First-principles data

cubic Rb2CuCrCl6 (space group Fm-3m, no. 225); GGA-PBE; V/N: 24.3 Å³/atom
Th2HfPt3Sn3 (space group Imm2); r²SCAN; V/N: 24.6 Å³/atom
rhombohedral HfHCl (space group R-3m, no. 166); r2SCAN+rVV10; V/N: 14.5 Å³/atom
wurtzite BP (space group P63mc), at 2 GPa; GFN1-xTB (tight binding); V/N: 11.8 Å³/atom [lab value: BP (F-43m) at ambient pressure: volume 11.77 Å³/atom (diffraction)]